Calculated properties

Mg3S2 (space group R32) was studied in PBEsol, where its lowest optical phonon at the zone centre (negative if imaginary) equals 44.24 cm⁻¹.
the hafnium iron silicide HfFeSi (space group #189) was studied in r²SCAN, where its volume equals 14.8 Å³/atom.
Within r²SCAN, the calcium hafnium oxide CaHfO3 (space group #161) is found to have a net moment of 0.00 μB/atom.
Within PBEsol, Al3N2P (space group #44) (remark: without LO-TO splitting) is found to have a top optical phonon of 652 cm-1.
Rb2VO(P2O7) (space group Pnma) was studied in r²SCAN+U, where its density equals 3.19 g/cm³ and its energy above competing phases equals 7 meV/atom.
The (102) surface of ZrP2 (space group Pnma) was studied in r²SCAN, where its work function equals 4.49 eV.
Within PBE+rVV10L, the Nb-Au compound Nb3Au (space group #223) is found to have a volume of 17.7 Å³/atom. As measured, it has a volume of 17.56 Å³/atom (diffraction).
Within r²SCAN+rVV10, Tl3WO3F3 (space group #7) is found to have a shear modulus of 7 GPa and a Young's modulus of 20 GPa.